First-principles data

compound & space group & method & remark & formation energy per atom [eV atom⁻¹] & observed \\
\hline
Rb2ZnGeTe4 & I-42m & LDA & - & -0.60 & - \\
vanadium & Fd-3m & r²SCAN & - & 0.11 & - \\
GaHg2CuS4 & I-42m & r²SCAN & - & -0.46 & - \\
GaMg7 & I4/mmm & r²SCAN & - & -0.03 & - \\
AsTe & Fm-3m & TM & - & 0.10 & - \\
K2DyNpO6 & Fm-3m & r²SCAN & - & -2.88 & - \\
InMg5La6 & Cmmm & r²SCAN & - & -0.22 & - \\
AgPt4La2P3 & P-4m2 & r²SCAN & - & -0.96 & - \\
Al3CoTa2 & P63/mmc & r²SCAN & - & -0.44 & - \\
Ir3Tm5 & P63/mcm & r²SCAN & - & -0.94 & - \\
Zn3CuMgO5 & Imm2 & SOGGA & - & -1.42 & - \\
A15 GaCr3 & Pm-3n & BLYP & - & 0.05 & formation enthalpy = -47.1 kJ/mol, or -0.122 eV per atom (by high-temperature direct synthesis calorimetry) \\
NbBa3F10 & Cmcm & r²SCAN & - & -3.94 & - \\
Sn4GaMg3 & Pmmm & PBEsol & - & -0.12 & - \\
monoclinic Li2ZrO3 & C2/c & r2SCAN+rVV10 & - & -3.01 & formation enthalpy = -1757.3 kJ/mol (298 K) \\
BeSeO & P213 & LDA & doubtful: it includes the strain energy of another functional's geometry & -0.89 & - \\
TiRb2BrCl5 & I4mm & PBEsol & - & -1.85 & - \\
In2NiO4 & Imma & PBEsol & - & -1.33 & - \\
alpha-LiAlO2 & R-3m & r²SCAN & - & -2.97 & LiAlO2 (phase not stated): formation enthalpy = -284.5 kcal/mol \\
Ga5InN4As2 & P1 & r2SCAN+SOC & doubtful: it includes the strain energy of another functional's geometry & -0.29 & - \\
Nb3W2C5 & R-3m & PET-OMAD-S (machine-learned potential) & - & -0.30 & - \\
MgPbSe2 & I-42d & PBEsol & - & -0.72 & - \\
Pt2NaK3O6 & C2/m & r²SCAN & - & -1.24 & - \\
CdAgCsF6 & Imma & r²SCAN & - & -2.05 & - \\
AuK5Sb2 & R-3m & r2SCAN+rVV10 & - & -0.58 & - \\
BeW4B4 & Cmcm & r²SCAN & - & -0.32 & - \\
ScYCSe & P-3m1 & r²SCAN & - & -1.36 & - \\
double perovskite calcium magnesium tungstate & - & r2SCAN+rVV10 & - & -3.07 & - \\
Al2Ti6C & P-62m & PBEsol & - & -0.37 & - \\
CrCo5 & Amm2 & r²SCAN & - & 0.17 & - \\
Pb4SSeTe2 & Fmmm & HSE06 & - & -0.50 & - \\
Zr7C2N6 & P4332 & PBEsol & - & -1.53 & - \\